Computed values

compound & space group & system & functional & remark & result & experiment \\
\hline
Ba2RhPdSn4 & Amm2 & - & DFT (r2SCAN) & - & formation enthalpy -0.7 eV atom⁻¹ & - \\
LiLa3Se4 & Cmmm & - & r²SCAN+rVV10 & - & reflectivity difference ΔR between polarisations at λ = 633 nm 4 points; CIELAB a* − b* -4.8 & - \\
CsPbBr2Cl & Cmcm & - & r²SCAN+rVV10 shifted to the HSE06 gap & - & long-wavelength index of refraction 1.96; high-frequency dielectric constant 3.83; n(589 nm) 2.03; Δn (long-wavelength limit) 0.061; birefringence Δn at 589 nm 0.070; reciprocal dispersive power 19 & - \\
CuSiO3 & Pmma & +3% uniaxial strain along [010], other dimensions held & PBEsol+DMFT & not the ground state & long-time d-shell moment in the paramagnet (maximum over sites) 0.861 μ_B; largest instantaneous d-electron local moment 0.939 μ_B & - \\
C6H6N4O8 & P-1 & - & r²SCAN+rVV10 & - & cell volume per atom 9 A^3/atom & volume 9.03 Å³/atom (200 K, diffraction) \\
SbO2H5Cl6 & C2/c & - & r²SCAN+rVV10 & - & C11 22.0 GPa; C12 12.7 GPa; C13 7.8 GPa; C22 20.6 GPa; C23 5.9 GPa; C33 23.7 GPa & - \\
Ba2RhSbO6 & Fm-3m & - & DFT (r2SCAN) & - & plasma frequency ω_p 1.21 eV; RMS Fermi velocity 1.89 ×10⁵ m/s; interconnect figure of merit ρλ 91.4 ×10⁻¹⁶ Ω m² & - \\
La2Au3Zn6 & P-62m & - & DFT (r2SCAN) & - & shear modulus μ 17.6 GPa; Young's modulus 49.1 GPa; transverse contraction ratio 0.40; crystal density 9.49 g/cm³; hydrostatic bulk modulus 78.1 GPa; universal anisotropic index 0.52 & - \\
Ca6GeO8 & Fm-3m & - & DFT (r2SCAN) & - & largest ω_LO among the polar modes 597 cm⁻¹ & - \\
(NH4)2SrFe(CN)6 & P2_1/c & negative charge carriers (e⁻) & HSE06+SOC & The electrons are so heavy that they may hop rather than move in bands, which the calculation assumes & maximum S²σ/τ at 300 K 6.7 ×10¹⁰ W/(m K² s); maximum S²σ/τ at 600 K 7.8 ×10¹⁰ W/(m K² s); maximum S²σ/τ at 900 K 8.7 ×10¹⁰ W/(m K² s) & - \\
Sr2Mg3Ga & R-3m & - & DFT (r2SCAN) & - & strontium electric field gradient (V_zz) -2.14 ×10²¹ V/m²; η_Q(Sr) 0.00; magnitude of the Sr quadrupole coupling constant 15.8 MHz; Sr NQR frequency ν_NQR (highest line) 2.63 MHz; magnesium electric field gradient (V_zz) -0.35 ×10²¹ V/m²; η_Q(Mg) 0.73 & - \\
ordered SnTe0.5S0.5 & R-3m & - & r²SCAN+rVV10 & metallic, and in good metals electrons carry most of the heat & Pugh's ductility index (B/G) 1.68; longitudinal sound velocity v_L 3.98 km s⁻¹; transverse elastic wave velocity v_t 2.29 km s⁻¹; mean acoustic wave velocity 2.54 km s⁻¹; θ_D 250 K; κ_min 0.52 W/m·K & - \\
HfSi2O6 & C2/c & - & DFT (r2SCAN) & - & frequency of the highest phonon mode 1195 cm⁻¹; highest Γ-point LO phonon wavenumber 1195 cm⁻¹; phonon band centre 498 cm⁻¹; θ_D (from mean phonon frequency) 955 K; largest phonon band gap 0 cm⁻¹; E_ZPE 92.6 meV atom⁻¹ & - \\
NaPu2Br6 & R3 & - & r²SCAN+rVV10 & - & magnitude of the spin contribution to the plutonium magnetic moment in the presence of SOC 5.01 μ_B; net μ_spin (SOC) 10.74 μB per formula unit & - \\
I-42d CuBS2(110) on I4/mmm XeF2(110) & - & - & r²SCAN+rVV10 & - & work of separation per unit area 0.21 J/m2; minimum interfacial distance 2.28 Å; interface dipole Δ 0.31 eV & - \\
ScCoZn3 & P-1 & - & DFT (r2SCAN) & - & crystal density 6.65 g/cm³ & - \\
Na3Sc2InSe6 & C2/m & - & hybrid DFT (HSE06) & - & calculated E_gap 2.0 eV & - \\
InSb3SeTe5 & R3m & - & HSE06+D3(BJ) & - & calculated smallest valence-to-conduction band gap at the same k-point 0.488 eV & - \\
Ca4P6N12S & I-43m & holes & HSE06+SOC & - & maximum S²σ/τ at 300 K 17 ×10¹⁰ W/(m K² s); maximum S²σ/τ at 600 K 29 ×10¹⁰ W/(m K² s); maximum S²σ/τ at 900 K 33 ×10¹⁰ W/(m K² s) & - \\
Ba2WO5 & Pnma & - & DFT (r2SCAN) & - & high-frequency dielectric constant 4.22; refractive index 2.05; birefringence Δn 0.081; below-gap reflectance 0.119; high-frequency polarizability α_∞ 15.2 Å³ per formula unit; largest ω_LO among the polar modes 846 cm⁻¹ & - \\
ScMn11B & P1 & - & DFT (r2SCAN) & - & number of 3d electrons per scandium atom in filled states 1.9; E_F-referenced center of mass of the occupied Sc 3d partial DOS -1.86 eV; number of 3d electrons per manganese atom in filled states 5.6; E_F-referenced center of mass of the occupied Mn 3d partial DOS -3.20 eV; number of 2p electrons per boron atom in filled states 3.1; E_F-referenced center of mass of the occupied B 2p partial DOS -3.41 eV & - \\
SrPt2Sb2 & I4/mmm & - & DFT (r2SCAN) & - & unscreened free-electron (Drude) plasma energy 4.92 eV; smallest eigenvalue of the unscreened plasma frequency tensor 4.82 eV; lowest bulk plasmon energy 13.42 eV; solar absorptance of an opaque sample 44 %; daylight transmittance of a 10 nm film 20 %; width of the photon-energy range with hyperbolic dispersion 0.00 eV & - \\
(11-20) Sr2BiIrO6 surface & R-3 & O-terminated, with O and O beneath & DFT (r2SCAN) & - & Δz of surface O (positive away from the slab center) -0.51 Å & - \\
(001) Ba2GeO4 surface & I4/mmm & 6.5 Å film & DFT-PBEsol & - & surface ionization potential 3.1 eV & - \\